DFT results

formula, space group, experiment, theory, calculated bandgap energy [eV]
CsYHgSe3, Cmcm, "band gap 2.54 eV (single crystal, (001) face, single-crystal optical absorption)", HSE, 2.36
Ac2NpO5, C2/c, -, r2SCAN+U, 1.41
Sr6Ir3Zn2Cd, Cm, -, HISS, 0.00
SrCaSe2, P63/mmc, -, r2SCAN+rVV10, 2.27